Simulation summary

δ-hafnium mononitride, +2% uniaxial strain parallel to [001]
functional: optB86b-vdW
density of states within about 0.2 eV of the Fermi level: 0.311 states/eV per atom
mean Fermi velocity: 10.56 10⁵ m/s
Drude plasma energy (mean over directions): 9.121 eV
Drude plasma energy (in the basal plane): 9.212 eV
Drude plasma energy (along c): 8.938 eV
resistivity times mean free path, ρλ (mean over directions): 6.633 10⁻¹⁶ Ω m²
experimental value: HfN (Fm-3m): plasma energy = 8.01 eV (film, 295 K, Drude-Lorentz fit to published optical spectra), plasma energy = 8.09 eV (film, 295 K, Drude-Lorentz fit to published optical spectra)